First-principles data

In4 Rh3 [R-3m]
functional: DFT (r2SCAN)
bulk modulus: 138 GPa

Tl2BiAuBr6 [P1]
functional: r²SCAN+rVV10
energy above hull: 57 meV/atom
cohesive energy: 2.71 eV/atom
density: 6.44 g/cm³
formation energy with spin-orbit coupling: -0.633 eV/atom

Ca1 Fe1 La1 O6 Ti1 [Pc]
functional: r²SCAN+U
bulk modulus: 183 GPa

Pb7 S1 Se5 Te1 [R3m]
functional: DFT (PBEsol)
remark: doubtful: the gap is so narrow that the bands may be inverted
hole mass (harmonic mean over directions): 0.096 m_e

Dy1 Ga1 Ni1 [Pnma]
functional: DFT (r2SCAN)
quadrupole coupling size (Ga): 22.7 MHz
highest NQR line (Ga): 11.3 MHz

Na2 Ni1 O2 [Immm], under biaxial strain of -1.5% in the (100) plane
functional: DFT (r2SCAN)
remark: doubtful
hole mass (harmonic mean over directions): 3.424 m_e
energy relative to the unstrained cell: 3.326 meV/atom

As1 B2 P1 [P-4m2], at T = 600 K
functional: DFT (r2SCAN)
lattice thermal conductivity (a): 180 W/(m K)
lattice thermal conductivity (b): 180 W/(m K)
lattice thermal conductivity (c): 130 W/(m K)

Pnma PtSi (100)/R-3m Ca2Pt3O8 (0001)
functional: r²SCAN+rVV10 with HSE06 band edges
remark: this method failed a lab check: a barrier's change between two metals on one substrate
electron barrier: 1.21 eV
hole barrier: 1.75 eV

O6 Pt2 Ti1 [P-31m]
functional: hybrid DFT (HSE06)
computed band gap: 2.2 eV

Al1 Cl4 Cu1 [I-4], interstitial hydrogen (H_{i})
functional: r²SCAN, against HSE06's band edges
remark: relaxed again to a volume 11% smaller than its try's
defect's donor level, below the conduction-band bottom: 3.34 eV
defect's acceptor level, above the valence-band top: 2.22 eV
defect's deepest level, from the nearer band edge: 2.22 eV
formation energy of interstitial H⁺ at the valence-band top: 0.75 eV

Ga2 Mn1 O8 Te1 [Cmmm], at T = 600 K
functional: r²SCAN+U
frequency below which heat is carried in 100 nm grains (50%): 139 cm-1
frequency below which heat is carried in 100 nm grains (90%): 361 cm-1

B2 Ta1 [Pmmn]
functional: rev-vdW-DF2
volume: 10 Å³/atom
experimental value: B2 Ta1 (P6/mmm): volume 8.90 Å³/atom (diffraction)